First-principles data

Calculations on Ba5Pb11F32 (I4/mmm) with PBE0 yield a calculated fundamental gap including spin–orbit effects of 6.09 eV, a crystal density of 6.77 g/cm^3 and an E_hull (compound itself excluded from the hull) of 4 meV/atom.
With derived from HSE06 and from r²SCAN's bands with HSE06's correction to the gap (with spin-orbit coupling), we obtain for HoSI (Pmmn) (remark: 4f levels left out) a calculated fundamental gap including spin–orbit effects of 3.16 eV.
Calculations on SnClF (Pnma) (gap: HSE06, wavelength: 532, thickness: 500) with HSE06, changed by as much as spin-orbit coupling changes PBE's yield a calculated fundamental gap including spin–orbit effects of 4.20 eV.
Calculations on Sr4Al6O12Te (I-43m) (gap: HSE06, wavelength: 589, thickness: 500) with HSE06 (with r²SCAN's spin-orbit coupling added) yield a calculated fundamental gap including spin–orbit effects of 3.58 eV and a calculated lowest direct gap minus fundamental gap (SOC included) of 0.00 eV.
With derived from HSE06 and from r²SCAN's bands fitted to HSE06's (with spin-orbit coupling), we obtain for TaHS2 (P63/mmc) (temperature: 300, bands: hse06, carriers: holes, doping: 19) a calculated fundamental gap including spin–orbit effects of 2.62 eV.
With derived from HSE06 and from r²SCAN's bands fitted to HSE06's (with spin-orbit coupling), we obtain for CdZnGeS4 (I-4) a calculated fundamental gap including spin–orbit effects of 3.02 eV.
In the lab, TeO3 (R-3c) shows a band gap of 3.25 eV (VF3-type rhombohedral (phase I, beta-TeO3), powder). With derived from HSE06 and from r²SCAN's bands fitted to HSE06's (with spin-orbit coupling), we obtain for TeO3 (R-3c) (temperature: 300, bands: hse06, carriers: holes, doping: 19) a calculated fundamental gap including spin–orbit effects of 2.93 eV.
With HSE06, changed by as much as spin-orbit coupling changes PBE's, we obtain for Bi3O2S2Cl (P4/nmm) (gap: HSE06, wavelength: 589, thickness: 500) a calculated fundamental gap including spin–orbit effects of 0.76 eV.